DFT results

At the DFT-r2SCAN level, FeIr3 (Imm2) shows a fractional change in magnetic moment per fractional change in volume of 0.57 and a K of 311 GPa.
According to r²SCAN+U, MgNb4VO12 (#1) has a fractional change in magnetic moment per fractional change in volume of 0.19 and a K of 115 GPa.
At the DFT-r2SCAN level, MgTiIn2 (#123) shows a fractional change in magnetic moment per fractional change in volume of 1.53 and a K of 72.6 GPa.
According to DFT-r2SCAN, MnPd9Al2 (#123) has a fractional change in magnetic moment per fractional change in volume of 0.30 and a K of 174 GPa.
At the DFT-r2SCAN level, CaFeSi (P4/nmm) shows a fractional change in magnetic moment per fractional change in volume of 0.66 and a K of 62.1 GPa.
At the DFT-r2SCAN level, FePt (C2/m) shows a fractional change in magnetic moment per fractional change in volume of 0.52 and a K of 193 GPa. Experiment gives FePt (P4/mmm) a bulk modulus of 208.1 GPa (293 K, electromagnetic acoustic resonance).
At the DFT-r2SCAN level, CuPdO3 (#65) shows a fractional change in magnetic moment per fractional change in volume of 0.18 and a K of 200 GPa.
According to DFT-r2SCAN, Sc3FePd2 (#123) has a fractional change in magnetic moment per fractional change in volume of 1.70 and a K of 92.2 GPa.
According to DFT-r2SCAN, Hf2RuGa3 (#194) has a fractional change in magnetic moment per fractional change in volume of 1.00 and a K of 159 GPa.
At the r²SCAN+rVV10 level, Cu3MnTe4 (#215) shows a fractional change in magnetic moment per fractional change in volume of 0.16 and a K of 39.8 GPa.
According to r²SCAN+U, BiCu3Mn4O12 (Im-3) has a fractional change in magnetic moment per fractional change in volume of 0.79 and a K of 213 GPa.
At the DFT-r2SCAN level, LaCo2Si (#166) shows a fractional change in magnetic moment per fractional change in volume of 0.95 and a K of 94.0 GPa.